First-principles data

When the yttrium gallium nitride YGaN$_{2}$ (space group P$\bar{4}$m2) is calculated with GGA-PBEsol, the lowest optical phonon at the zone centre (negative if imaginary) is 161.3 cm⁻¹, the mean electronic relative permittivity is 7.203, the mean lattice thermal conductivity at 300 K is 20.37 W/(m K), the lattice thermal conductivity across the c axis at 300 K is 24.74 W/(m K), the lattice thermal conductivity along the c axis at 300 K is 11.63 W/(m K) and the mean lattice thermal conductivity at 300 K with a single isotope of each element is 20.56 W/(m K).

When B2 ZrRu ((001)-plane biaxial strain: -3%) is calculated with PET-MAD-S 1.6 (machine-learned potential), the lowest optical phonon at the zone centre (negative if imaginary) is 187.6 cm⁻¹.

We ran r²SCAN on W3Ta (space group P42/mmc) and found that its lowest optical phonon at the zone centre (negative if imaginary) is 104.5 cm⁻¹.

When Sc2C (space group P-3m1) (on the lattice of Ta2C) is calculated with GGA-PBEsol, the lowest optical phonon at the zone centre (negative if imaginary) is 252.8 cm⁻¹.

We ran r²SCAN on antifluorite Mg$_{2}$Sn ((001)-plane biaxial strain: +3%) and found that its lowest optical phonon at the zone centre (negative if imaginary) is 177.8 cm⁻¹.

We ran PET-MAD-S 1.6 (machine-learned potential) on intermetallic NbCu$_{2}$Ir (space group P4/mmm) and found that its lowest optical phonon at the zone centre (negative if imaginary) is 96.42 cm⁻¹.

We ran MACE-MPA-0 (machine-learned potential) on rock salt ScSb (space group Fm$\bar{3}$m) ((110) in-plane biaxial strain of +1%, no out-of-plane cell relaxation) and found that its lowest optical phonon at the zone centre (negative if imaginary) is 182.6 cm⁻¹.

When ZrSiC$_{2}$ (space group R3m) is calculated with GGA-PBEsol, the lowest optical phonon at the zone centre (negative if imaginary) is 128.6 cm⁻¹.

When SrMgGe (space group P-6m2) is calculated with PET-OMat-S (machine-learned potential), the lowest optical phonon at the zone centre (negative if imaginary) is 51.32 cm⁻¹.

When LaZn (space group Pm-3m) (-0.5% biaxial strain in the (110) plane) is calculated with GGA-PBEsol, the lowest optical phonon at the zone centre (negative if imaginary) is 121.0 cm⁻¹.

When rock salt TaC ((001)-plane biaxial strain: -1.6%) is calculated with MACE-MPA-0 (machine-learned potential), the lowest optical phonon at the zone centre (negative if imaginary) is 440.4 cm⁻¹.

When Ge3SSeTe (space group #156) is calculated with PET-OMat-S (machine-learned potential), the lowest optical phonon at the zone centre (negative if imaginary) is 46.46 cm⁻¹.

We ran GGA-PBEsol on hcp Lu and found that its lowest optical phonon at the zone centre (negative if imaginary) is 73.12 cm⁻¹, its resistivity from phonons at 300 K (in the basal plane) is 53.45 μΩ cm, its resistivity from phonons at 300 K (along c) is 24.68 μΩ cm, its electron-phonon coupling constant λ is 0.574 and its electrons' mean free path at 300 K is 2.685 nm. Experiment gives Lu (P63/mmc) a resistivity of 76.6 μΩ cm (in the basal plane, 295 K, handbook value), a resistivity of 34.7 μΩ cm (along c, 295 K, handbook value) and an electron–phonon coupling constant of 0.31.

When the iron cobalt titanium oxide FeCoTi$_{4}$O$_{8}$ (space group F$\bar{4}$3m) is calculated with PET-OMat-S (machine-learned potential), the lowest optical phonon at the zone centre (negative if imaginary) is 136.1 cm⁻¹.

When alpha-Ti (space group P63/mmc) (at 6 GPa) is calculated with MEAM (force field), the lowest optical phonon at the zone centre (negative if imaginary) is 176.6 cm⁻¹.

When intermetallic Pt$_{2}$NiAg$_{2}$Cu$_{7}$ (space group Pmm2) is calculated with EAM (force field), the lowest optical phonon at the zone centre (negative if imaginary) is 61.68 cm⁻¹.

When BeCdSSe (space group P3m1) is calculated with optB86b-vdW, the lowest optical phonon at the zone centre (negative if imaginary) is 69.85 cm⁻¹.

When the titanium tungsten vanadium carbide TiWVC (space group P6$_{3}$mc) is calculated with GGA-PBEsol, the lowest optical phonon at the zone centre (negative if imaginary) is -81.61 cm⁻¹.

We ran MACE-MPA-0 (machine-learned potential) on PtAlCu2 (space group I-4m2) and found that its lowest optical phonon at the zone centre (negative if imaginary) is 95.28 cm⁻¹.

When ordered InP$_{0.75}$Sb$_{0.25}$ (space group I$\bar{4}$2m) is calculated with LDA, the lowest optical phonon at the zone centre (negative if imaginary) is 55.34 cm⁻¹.

We ran rigid-ion Morse (force field) on cubic BaTiO3 (space group Pm-3m) (-2% biaxial strain in the (001) plane) and found that its lowest optical phonon at the zone centre (negative if imaginary) is 195.1 cm⁻¹.

When the potassium sodium telluride KNaTe (space group P4/nmm) is calculated with r2SCAN+D3(BJ), the lowest optical phonon at the zone centre (negative if imaginary) is 61.41 cm⁻¹.

We ran PET-OMAD-S (machine-learned potential) on intermetallic TiTaWAl$_{5}$ (space group P4/mmm) and found that its lowest optical phonon at the zone centre (negative if imaginary) is 117.3 cm⁻¹.

When the sodium gold antimonide NaAu$_{2}$Sb (space group Fm$\bar{3}$m) is calculated with SevenNet-l3i5 (machine-learned potential), the lowest optical phonon at the zone centre (negative if imaginary) is 18.04 cm⁻¹.

We ran GGA-PBEsol on trigonal Mg$_{3}$Sb$_{2}$ ((0001)-plane biaxial strain: +1.5%) and found that its lowest optical phonon at the zone centre (negative if imaginary) is 71.41 cm⁻¹.

We ran GGA-PBEsol on the lanthanum scandium oxide LaScO$_{3}$ (space group P$\bar{6}$m2) and found that its lowest optical phonon at the zone centre (negative if imaginary) is 109.1 cm⁻¹, its mean lattice thermal conductivity at 300 K is 9.956 W/(m K), its lattice thermal conductivity across the c axis at 300 K is 8.901 W/(m K), its lattice thermal conductivity along the c axis at 300 K is 12.06 W/(m K), its mean lattice thermal conductivity at 300 K with a single isotope of each element is 9.959 W/(m K) and its mean electronic relative permittivity is 4.006.

We ran GGA-PBE on the titanium molybdenum nitride TiMoN$_{2}$ (space group P$\bar{6}$m2) and found that its lowest optical phonon at the zone centre (negative if imaginary) is 234.3 cm⁻¹.

We ran PET-OMat-S (machine-learned potential) on intermetallic Ta$_{2}$RhAl$_{5}$ (space group P4/mmm) and found that its lowest optical phonon at the zone centre (negative if imaginary) is 67.78 cm⁻¹.

When rhombohedral Sb (space group R$\bar{3}$m) ((0001)-plane biaxial strain: +1%) is calculated with GGA-PBEsol, the lowest optical phonon at the zone centre (negative if imaginary) is 83.97 cm⁻¹.

We ran GGA-PBEsol on ordered Ga$_{0.5}$Al$_{0.5}$N (space group P3m1) and found that its lowest optical phonon at the zone centre (negative if imaginary) is 181.3 cm⁻¹, its mean lattice thermal conductivity at 300 K is 172.7 W/(m K), its lattice thermal conductivity across the c axis at 300 K is 197.6 W/(m K), its lattice thermal conductivity along the c axis at 300 K is 122.8 W/(m K) and its mean lattice thermal conductivity at 300 K with a single isotope of each element is 185.4 W/(m K).

We ran GGA-PBEsol on intermetallic AuAgIn (space group F$\bar{4}$3m) and found that its lowest optical phonon at the zone centre (negative if imaginary) is 110.3 cm⁻¹, its electron-phonon coupling constant λ is 0.839 and its electrons' mean free path at 300 K is 8.704 nm.

We ran PET-OMat-S (machine-learned potential) on the ruthenium nickel silicide RuNiSi$_{2}$ (space group P4/mmm) and found that its lowest optical phonon at the zone centre (negative if imaginary) is 108.3 cm⁻¹.